Computed values

With PBE, we obtain for tetragonal YPd$_2$Si$_2$ (space group I4/mmm) a volume of 17.2 Å^3/atom.
Calculations on tetragonal LiBiPb$_2$O$_6$ (space group P4/mmm) with r2SCAN yield a volume of 14.7 Å^3/atom.
Calculations on tetragonal ScSn (space group I4$_1$/amd) with r2SCAN yield a volume of 23.8 Å^3/atom.
With PBE, we obtain for wurtzite silicon carbide a volume of 10.5 Å^3/atom. Experiment gives it a volume of 10.34 Å³/atom (diffraction).
With MACE-MPA-0 (machine-learned potential), we obtain for hexagonal close-packed yttrium (+0.75% isotropic strain within the (11$\bar{2}$0) plane) a volume of 32.8 Å^3/atom. Experiment gives unstrained Y (P63/mmc) a volume of 33.79 Å³/atom (diffraction).
With r2SCAN, we obtain for hexagonal BaPtTe (space group P6$_3$/mmc) a volume of 29.2 Å^3/atom.
Calculations on aluminum antimonide (AlSb) with r2SCAN yield a volume of 29.4 Å^3/atom. Experiment gives it a volume of 28.86 Å³/atom (diffraction).
With r2SCAN, we obtain for Y4NiCu3Si4 (space group P63/mmc) a volume of 18.5 Å^3/atom.
Calculations on zinc telluride (ZnTe) (pressurized to 2 GPa) with PET-MAD-S 1.6 (machine-learned potential) yield a volume of 27.4 Å^3/atom. When ZnTe (F-43m) at ambient pressure is measured, the volume is 28.22 Å³/atom (diffraction).
With r2SCAN, we obtain for orthorhombic Al$_2$CrS$_4$ (space group I222) a volume of 21.5 Å^3/atom.
With r2SCAN+U, we obtain for tetragonal Cs$_7$Co$_7$O$_{16}$ (space group P$\bar{4}$) a volume of 19.5 Å^3/atom.
With HSEsol, we obtain for K2NaTlAs2 (space group Ibam) a volume of 29.3 Å^3/atom.
With r2SCAN, we obtain for tetragonal beryllium aluminate (BeAl$_2$O$_4$) (space group I$\bar{4}$2d) a volume of 9.3 Å^3/atom. As measured, BeAl2O4 (Pnma) has a volume of 8.14 Å³/atom (diffraction).
Calculations on tetragonal HfNbC$_2$ (space group P4/mmm) with r2SCAN yield a volume of 11.8 Å^3/atom.
Calculations on rhombohedral Li$_2$PrBr$_3$ (space group R3m) with r2SCAN+rVV10 yield a volume of 22.7 Å^3/atom.
Calculations on Al2PAs (space group P3m1) with PBE+D4 yield a volume of 21.5 Å^3/atom.
With HSE06, we obtain for cubic CaZnSn (space group F$\bar{4}$3m) a volume of 27.4 Å^3/atom. Experimentally, CaZnSn (P63mc) has a volume of 23.86 Å³/atom (diffraction).
With r2SCAN, we obtain for orthorhombic CsPdH (space group Cmcm) a volume of 26.6 Å^3/atom.
Calculations on NaMgCl3 (space group R-3) with r2SCAN+rVV10 yield a volume of 22.3 Å^3/atom.
With optB86b-vdW, we obtain for YAlSi (space group Cmcm) a volume of 19.5 Å^3/atom. Experimentally, it has a volume of 19.57 Å³/atom (diffraction).
With r2SCAN, we obtain for Cu3GeO5 (space group P2/m) a volume of 10.3 Å^3/atom.
Calculations on orthorhombic Na$_2$ZnTiO$_4$ (space group C222$_1$) with r2SCAN yield a volume of 14.0 Å^3/atom.
Calculations on cubic VRe (space group Pm$\bar{3}$m) with PBE yield a volume of 14.0 Å^3/atom.
Calculations on B33 ZrNi with PBE yield a volume of 16.8 Å^3/atom. As measured, it has a volume of 16.65 Å³/atom (diffraction).